{"formula": "Th-Sc-Zn-Ga compound ThScZn2Ga2", "sg": "P-3m1", "xc": "r²SCAN", "field gradient Vzz (Ga) [×10²¹ V/m²]": 3.55, "field gradient's asymmetry (Ga)": 0.00, "quadrupole coupling size (Ga) [MHz]": 14.7, "highest NQR line (Ga) [MHz]": 7.34}
{"formula": "Tm-Pd-Sn compound TmPd2Sn", "sg": "Fm-3m", "xc": "r²SCAN", "unscreened plasma energy of free electrons [eV]": 4.75, "lowest plasmon [eV]": 13.11, "plasmonic quality −ε1/ε2 at 633 nm": 0.48, "sunlight absorbed by an opaque piece [%]": 43, "daylight through a 10 nm film [%]": 36, "mean interband ε2 from 800 to 2500 nm": 26}
{"formula": "Sr-Ag-Au-Ga compound SrAgAu2Ga", "sg": "I-4m2", "xc": "r²SCAN", "field gradient Vzz (Sr) [×10²¹ V/m²]": 4.14, "field gradient's asymmetry (Sr)": 0.00, "quadrupole coupling size (Sr) [MHz]": 30.5, "highest NQR line (Sr) [MHz]": 5.09, "field gradient Vzz (Ag) [×10²¹ V/m²]": 1.21, "field gradient's asymmetry (Ag)": 0.00}
{"formula": "rubidium chlorate", "sg": "R3m", "xc": "PET-OMAD, harmonic, on a structure that the potential relaxed and DFT didn't", "remark": "without LO-TO splitting", "top optical phonon [cm-1]": 922}
{"formula": "Hf3IrAl3Si2 (hafnium iridium aluminum silicide)", "sg": "P-62m", "xc": "r²SCAN", "colour CIELAB (L*)": 79, "colour CIELAB (a*)": -2, "colour CIELAB (b*)": 6, "colour CIELAB (C*)": 7}
{"formula": "BaY2SeS2", "sg": "C2/m", "xc": "SevenNet-l3i5 (machine-learned potential)", "volume [Å³/atom]": 25.5}
{"formula": "Zn3Al2S6", "sg": "R3", "xc": "the RPA on a reaction (on r²SCAN's orbitals)", "energy to give off solid S by the RPA [eV per S atom]": 1.84}
{"formula": "neodymium tantalate", "sg": "P21", "xc": "r²SCAN", "remark": "4f moments left out", "net moment [μB/atom]": 0.00}
{"formula": "Cs3NaNp3S8 (cesium sodium neptunium sulfide)", "sg": "R-3m", "xc": "r²SCAN+rVV10", "energy above hull [meV/atom]": 32, "cohesive energy [eV/atom]": 4.59, "density [g/cm³]": 5.03, "formation energy with spin-orbit coupling [eV/atom]": -1.730}
{"formula": "KTaN2 (potassium tantalum nitride)", "sg": "Fd-3m", "xc": "AM05", "theoretical smallest direct gap [eV]": 1.561, "measured": "KTaN2 (Pbca): band gap = 2.5 eV (powder, diffuse reflectance)"}
{"formula": "Sc-Hf-Co compound Sc2Hf3Co2", "sg": "C2/m", "xc": "r²SCAN", "resistivity times mean free path along worst axis [×10⁻¹⁶ Ω m²]": 81.1}
{"formula": "SrRhIr2Ga4", "sg": "R-3m", "xc": "r²SCAN", "mean Bader basin volume (Sr) [Å³]": 19.7, "mean Bader basin volume (Rh) [Å³]": 15.5, "mean Bader basin volume (Ir) [Å³]": 23.9, "mean Bader basin volume (Ga) [Å³]": 14.7}
{"formula": "BaSi(PO4)2", "sg": "C2/m", "case": "missing O atom, 4i site at (0.32, 0, 0.88)", "xc": "r²SCAN with HSE06 band edges", "remark": "further charges may be stable", "zero phonon line (electron capture at charge +2) [eV]": 4.44, "relaxation energy (electron capture at charge +2) [eV]": 3.33, "mean phonon energy (electron capture at charge +2) [meV]": 22, "lower bound on the Huang Rhys factor (electron capture at charge +2)": 151.6, "classical barrier to nonradiative capture (electron capture at charge +2) [eV]": 0.09, "emission peak if radiative (electron capture at charge +2) [eV]": 1.12}
{"formula": "Al(001) on an AlN(11−20) substrate", "xc": "r²SCAN+rVV10", "remark": "this method failed its lab check", "work of separation [J/m²]": 1.96, "work of adhesion (at most twice the metal's surface energy) [J/m²]": 1.96, "contact angle [degrees]": 50}
{"formula": "bismuth tungstate", "sg": "Aea2", "case": "+2% (100) biaxial strain, out-of-plane dimension fixed", "xc": "HSE06", "mean electron mass [m_e]": 1.03}
{"formula": "EuCu(CO3)2", "sg": "C2/c", "xc": "r²SCAN", "volume [Å³/atom]": 11.3}